Simulation summary

With HSEsol, we obtain for orthorhombic YAg2Si2 [Fmmm] a theoretical band-gap energy of 0.00 eV.
Calculations on tetragonal Fr2TaSCl5 [I4mm] with HSE06 yield a theoretical band-gap energy of 3.41 eV.
With HSEsol, we obtain for cubic calcium fluoride (CaF2) [Fm-3m] (under +1.12% shear between [001] and [110]) a theoretical band-gap energy of 9.30 eV. In experiments on unstrained CaF2 (Fm-3m), the band gap is 11.8 eV.
Calculations on monoclinic BaCuSbSe3 [P21/m] with HSE06 yield a theoretical band-gap energy of 1.37 eV.
Calculations on Pb4Sb6S13 [P1] with HISS+SOC yield a theoretical band-gap energy of 1.74 eV.
With HSE06, we obtain for monoclinic V2O4(OH) [C2/m] a theoretical band-gap energy of 1.71 eV.
Calculations on triclinic BaAl2SiSe6 [P1] ((010) biaxial strain, ε = +1.2%) with mTASK yield a theoretical band-gap energy of 4.30 eV.
With HSE06, we obtain for monoclinic calcium tellurite (CaTeO3) [P21] a theoretical band-gap energy of 4.13 eV.
Calculations on Ag4AlSnSb2 [P-4m2] (on the lattice of Ag4InSnSb2) with PBEsol yield a theoretical band-gap energy of 0.00 eV.
With r2SCAN, we obtain for monoclinic LiSr2B5O10 [P21/m] a theoretical band-gap energy of 5.85 eV.
Calculations on monoclinic cadmium orthogermanate (Cd2GeO4) [C2/m] (at the lattice parameters of Cd2SnO4) with HSE06 yield a theoretical band-gap energy of 1.47 eV. In the lab, unstrained Cd2GeO4 (amorphous) shows an optical gap of 3.4 eV.
Calculations on monoclinic InTiSnCl6 [C2] with HSE06 yield a theoretical band-gap energy of 2.44 eV.
Calculations on cinnabar (HgS) [P3221] (+3% shear strain between [1-100] and [11-20]) with QSGW yield a theoretical band-gap energy of 3.04 eV. In experiments on unstrained HgS (cinnabar (alpha), P3121), the band gap is 2.1 eV (direct).
Calculations on monoclinic Li3Ca2PaSe6 [C2/m] with HSE06 yield a theoretical band-gap energy of 2.84 eV.
With GLLB-SC, we obtain for monoclinic CaGa4O7 [C2/c] (+2.4% uniaxial strain parallel to [100]) a theoretical band-gap energy of 5.38 eV.
With rVV10, we obtain for In2PbCl2Br2 [C2/m] (+2.4% biaxial strain in the (001) plane, other dimensions held) a theoretical band-gap energy of 1.83 eV.
With DSH, we obtain for rhombohedral Mg2Cd3STe4 [R3m] a theoretical band-gap energy of 2.19 eV.
Calculations on B1 lead(II) selenide (under biaxial strain of +1% in the (110) plane, other dimensions fixed) with rVV10 yield a theoretical band-gap energy of 0.37 eV. As measured, unstrained PbSe (cubic, Fm-3m) has a band gap of 0.27 eV (300 K).
Calculations on CuSiO3 [P21/m] with r2SCAN+U yield a theoretical band-gap energy of 2.29 eV. Experimentally, CuSiO3 (dehydrated dioptase, R-3) has a band gap of 3.52 eV (powder, 300 K, UV-VIS reflectance).
Calculations on trigonal TlRhMo2O8 [P-3m1] with HSE06 yield a theoretical band-gap energy of 3.43 eV.
Calculations on monoclinic PtSn3S8 [P2/m] with HSE06+D3 yield a theoretical band-gap energy of 2.03 eV.
Calculations on Na4MgSi2Te6 [C2] with HSE06 yield a theoretical band-gap energy of 2.59 eV.
Calculations on CaLa2Ni6Pt3 [R-3m] with r2SCAN yield a theoretical band-gap energy of 0.00 eV.
Calculations on Fe2AsTe [P63/mmc] with MS0 yield a theoretical band-gap energy of 0.00 eV.
With AM05, we obtain for monoclinic MgCu2Sn2 [C2/m] a theoretical band-gap energy of 0.00 eV.
With DD-r2SCANH+SOC, we obtain for orthorhombic CdHgS2 [Pna21] ((001) biaxial strain, ε = +1.5%) a theoretical band-gap energy of 1.51 eV.
Calculations on monoclinic Ca2TiSn2O8 [C2/m] with HSE06 yield a theoretical band-gap energy of 4.19 eV.
With HSE06, we obtain for Li2Sr(O2)2 [C2/m] a theoretical band-gap energy of 5.05 eV.
With HSE06, we obtain for monoclinic Na2Cr(AsO4)(CO3) [P21/m] a theoretical band-gap energy of 5.05 eV.
Calculations on hexagonal Hf2GeN [P63/mmc] (at the lattice parameters of Ti2GeN) with LDA yield a theoretical band-gap energy of 0.00 eV.
Calculations on KIO3 [Pmn21] with rev-vdW-DF2 yield a theoretical band-gap energy of 2.65 eV. Experimentally, KIO3 (P1) has an optical gap of 4.02 eV (single crystal, 298 K, optical absorption edge).
Calculations on rhombohedral praseodymium formate (Pr(HCO2)3) [R3m] with HSE06 (remark: 4f levels left out) yield a theoretical band-gap energy of 6.08 eV.